First-principles data

rhombohedral CuGaC4PN3 (R3m, rhombohedral) | DFT (r2SCAN) | mean electronic relative permittivity: 2.873 | long-wavelength refractive index (mean over directions): 1.695 | birefringence (extraordinary less ordinary index): 0.238
Os2Si3 (Pbcn), In on Si's site, site 8d at 0.13 0.4 0.4, in the growth that favours it most | r2SCAN with HSE06 band edges | formation energy with Fermi level in mid gap: 1.19 eV
orthorhombic La4SbSe2S (Fmmm, orthorhombic) | SevenNet-l3i5 (machine-learned potential) | formation energy: -1.84 eV per atom
monoclinic SrTa2O6 (C2/m, monoclinic), ε_biax = +1.5% in the (100) plane | BEEF-vdW | volume: 15.6 Å³ per atom [measured: unstrained SrTa2O6 (Pnma): volume = 13.12 Å³/atom (diffraction)]
MgCu2SiS4 (I-42m) | hybrid DFT (HSE06) | calculated smallest direct gap: 2.999 eV | hole mass (harmonic mean over directions): 0.659 m_e [measured: MgCu2SiS4 (orthorhombic, Pmn21): band gap = 3.2 eV]
Sc4Ru2CuAl (R-3m) | DFT (r2SCAN) | quadrupole coupling size (Al): 0.752 MHz | highest NQR line (Al): 0.226 MHz
tetragonal ordered CdTe0.5Se0.25S0.25 (001) (I-42m, tetragonal), terminated by half a layer of Cd over 2 Te, from the bulk band edges | r2SCAN+rVV10 | surface ionization energy: 5.35 eV
KN3 (R-3m) | PET-OMat-S (machine-learned potential) | shear modulus (Hill average): 4.89 GPa | Young's modulus (Hill average): 13.35 GPa | Poisson's ratio (Hill average): 0.364 | longitudinal speed of sound in a polycrystal: 3.807 km/s | transverse speed of sound in a polycrystal: 1.759 km/s | elastic Debye temperature: 212.9 K
rhombohedral Al6TeO12 (R-3, rhombohedral) | DFT-PBEsol (remark: without LO-TO splitting) | highest zone-center phonon frequency: 782 cm⁻¹
trigonal Hf4Al2CN (P-3m1, trigonal) | DFT (r2SCAN) | density: 10.26 g/cm³ | energy above competing phases: 56 meV/atom | cohesive energy: 6.60 eV/atom | states at Fermi level: 0.37 per eV per atom
tetragonal Y2MnPt3Ge4 (P-4m2, tetragonal) | DFT (r2SCAN) | mean Bader basin volume (Y): 15.5 Å³ | mean Bader basin volume (Mn): 12.8 Å³ | mean Bader basin volume (Pt): 23.9 Å³ | mean Bader basin volume (Ge): 16.9 Å³
rhombohedral LaRh2IrAl4 (R-3m, rhombohedral) | DFT (r2SCAN) | bulk modulus: 119 GPa